Formula, Space group, Case, Functional, Result, observed
OsMgCaH6, #216, -, DFT-r2SCAN, enthalpy of formation -0.53 eV/atom, -
HgF2, #62, -, DFT-PBE, density 8.91 g/cm^3; formation energy ΔEcp relative to the most competing phases 40 meV atom⁻¹; atomisation energy per atom 2.20 eV/atom, HgF2 (Fm-3m): cohesive energy 2.25 eV per atom (heats of formation)
PtLi5N2, #10, -, DFT-r2SCAN, enthalpy of formation -0.46 eV/atom, -
AsI3, #148, -, "derived from a calculation of effective masses (r2SCAN on HSE06+D3's structure, without spin-orbit coupling)", ⟨m*⟩(heavier carrier)/⟨m*⟩(lighter carrier) in r2SCAN 1.55, -
PdIn2Te4, I4/m, -, DFT-r2SCAN, enthalpy of formation -0.41 eV/atom, -
Li2SbNbO6, R-3, +0.75% uniaxial strain along [0001], HSE06@PBE, calculated band gap 4.70 eV, -
GaRaSiH, #186, -, DFT-r2SCAN, magnetic moment per atom 0.00 μB per atom, -
NiAs-type CuSn, #194, -, DFT-r2SCAN, lowest ω_opt(Γ) (< 0 if imaginary) 109.1 cm^-1, -
Na4Cr2O8·3H2O, #43, -, DFT-r2SCAN, "max. k_t² 0.6 %; maximum longitudinal piezoelectric strain coefficient 3.1 pC/N; e33,max 0.14 C/m²; maximum e31,f 0.12 C/m²; piezoelectric voltage coefficient g33 along the direction of its maximum 55.1 mV m/N; largest ratio of the squared effective piezoelectric coefficient e31,f to the absolute permittivity 0.2 GPa", -
trigonal BiPO4, -, -, G0W0@r2SCAN (with r2SCAN's spin-orbit coupling added), smallest direct bandgap in single-shot GW (G₀W₀) with spin–orbit effects 5.99 eV; calculated G0W0+SOC direct–fundamental gap difference 0.11 eV, -
MoLi2O4, #14, -, DFT-r2SCAN, EST (electron) 0.93 eV; depth of the electron polaron state below the conduction band minimum 2.02 eV; depth of the small electron polaron state localised on molybdenum 2.02 eV, -
CuSrP, #194, -, PET-OMAD-S (machine-learned potential), C44 41.89 GPa; Poisson's ratio (Voigt–Reuss–Hill average) 0.212; polycrystalline longitudinal elastic wave velocity vl 5.122 km s⁻¹; isotropic aggregate VS 3.098 km s⁻¹; Debye temperature from elastic wave velocities 375.1 K, -
SrGeN2, #14, -, DFT-r2SCAN, average volume per atom 15.2 Å^3/atom, -
ZnAg2TeI2, #156, -, r2SCAN+rVV10, "conduction-band density of states effective mass 0.15 mₑ; effective electron mass mn* in the direction of lowest mass 0.14 mₑ; m*e along the heaviest axis 0.21 mₑ; CB to CB+1 separation ΔE at the CBM k-point 0.94 eV; m*_DOS,h 1.43 mₑ; hole effective mass in the lightest direction 0.54 mₑ", -
BiKF6, #225, -, PBE0, magnetic moment per atom 0.00 μB per atom, -
EuNiGa2, Cmcm, -, DFT-r2SCAN, density 7.72 g/cm^3; formation energy ΔEcp relative to the most competing phases 9 meV atom⁻¹; atomisation energy per atom 3.68 eV/atom; electronic DOS g(EF) 0.75 per eV per atom, -
GaB5Sb6, Cm, -, DFT-r2SCAN, enthalpy of formation 0.32 eV/atom, -
AlCrO4H2, #6, -, r2SCAN+U, density 4.05 g/cm^3; formation energy ΔEcp relative to the most competing phases 19 meV atom⁻¹, -
zinc-blende AlP, -, 1.5 GPa, DFT-HSE06, calculated direct band gap 4.369 eV, AlP (F-43m) at ambient pressure: smallest direct gap 3.62 eV (experimental value from Madelung's handbook)
HfZrS2Se2, C2/m, "sheet, 1 layer", PBE+D3(BJ), cleavage energy Ecl 0.41 J/m2, -
Li3Sb, #225, 4.5 GPa, GW (G0W0@PBE), calculated direct band gap 3.692 eV, "Li3Sb (Fm-3m): smallest direct gap 3.1 eV (film, optical)"
MgZr2O5, Cmcm, -, HSE06@PBE, calculated direct band gap 6.558 eV, -
SbSeI, Pnma, -, optB86b-vdW, enthalpy of formation -0.30 eV/atom, formation enthalpy -22.3 kcal/mol (vapour pressure measurement)
ScGaN2, #166, fixed GaAlN2 cell, PET-MAD-S 1.6 (machine-learned potential), C44 228.2 GPa; Poisson's ratio (Voigt–Reuss–Hill average) 0.280; polycrystalline longitudinal elastic wave velocity vl 10.49 km s⁻¹; isotropic aggregate VS 5.803 km s⁻¹; Debye temperature from elastic wave velocities 932.3 K, -